Crystal	Symmetry	Case	Method	Average volume per atom [A^3/atom]	experiment
Ca2 Na3 O6 Ta1	Fddd, no. 70	-	r2SCAN	12.7	volume = 12.81 Å³/atom (298 K, diffraction)
Ca1 Cl2 Cs1 N3	P2/m, no. 10	-	r2SCAN+rVV10	25.7	-
hexagonal NiS	-	-	RPBE	13.8	volume = 13.71 Å³/atom (300 K, diffraction)
As1 Au1 Zn1	F-43m, no. 216	-	r2SCAN	19.4	-
Co1 Ir1 Ru1	P3m1, no. 156	-	LDA	12.5	-
Au1 Ca1 Mg2	Cmcm, no. 63	-	r2SCAN	23.9	-
BaIn4	I4/mmm	-	r2SCAN	30.3	-
Ba1 O8 Sr1 W2	I-4, no. 82	biaxially strained by +2.25% in the (001) plane	LDA	15.2	-
Mo	Im-3m, no. 229	-	PBE	15.8	volume = 15.57 Å³/atom (diffraction)
Mn2 O5 Si1	C2/c, no. 15	-	r2SCAN	11.2	-
W7Os3B2C6	P-6m2	-	r2SCAN	10.9	-
C2 Hf1 Nb1	P4/mmm, no. 123	-	r2SCAN	11.8	-
Be3 Ga1 Mn2	R-3m, no. 166	-	LDA	9.3	-
F3 Rb1	R-3m, no. 166	-	PBE0	17.5	-
H1 Se4 Ta2	R3m, no. 160	-	PBE	21.8	-
In2 Sn1	I4/mmm, no. 139	-	r2SCAN	26.7	-
Cu1 Fr1 Np1 Te3	P21/m, no. 11	-	r2SCAN+rVV10	37.1	-
Br2 Pt1	R-3, no. 148	-	r2SCAN+rVV10	30.3	-
Fe2 Na1 O6 Ti1	C2, no. 5	-	r2SCAN	12.7	-
B2 ScAg	-	-	PET-OMAD-S (machine-learned potential)	19.3	volume = 19.86 Å³/atom (diffraction)
Pu1 Sb1 Zr1	I4/mmm, no. 139	-	r2SCAN+rVV10	26.1	-
AlB2-type TiB2	P6/mmm, no. 191	uniaxially strained by +2.4% along [1-100]	PBEsol	8.5	unstrained TiB2 (P6/mmm): volume = 8.59 Å³/atom (diffraction)
MnF3	I4/mcm	-	r2SCAN+U	13.9	MnF3 (C2/c): volume = 12.55 Å³/atom (diffraction)
Au1 Np1 Pb1	F-43m, no. 216	-	r2SCAN	27.6	-
ordered Rb0.5Na2.5As	Immm, no. 71	-	HSEsol	31.3	-
Pb1 Sn1 Sr1	P-3m1, no. 164	-	r2SCAN+rVV10	33.5	-
NaSbN2	R-3m	-	r2SCAN	12.4	-
LiReO4	I41/a	-	r2SCAN	12.8	LiReO4 (P-1): volume = 14.47 Å³/atom (diffraction)
As1 Nb1 Si1	P4/nmm, no. 129	-	PET-OMat-S (machine-learned potential)	16.4	volume = 16.04 Å³/atom (diffraction)
Cl1 F1 H1 Rb1	Pmn21, no. 31	-	r2SCAN	22.7	-
TaMo3N4	P-6m2	-	MACE-MPA-0 (machine-learned potential)	10.3	-
B2 PdCu	Pm-3m, no. 221	-	PET-OMAD-S (machine-learned potential)	13.0	volume = 13.34 Å³/atom (diffraction)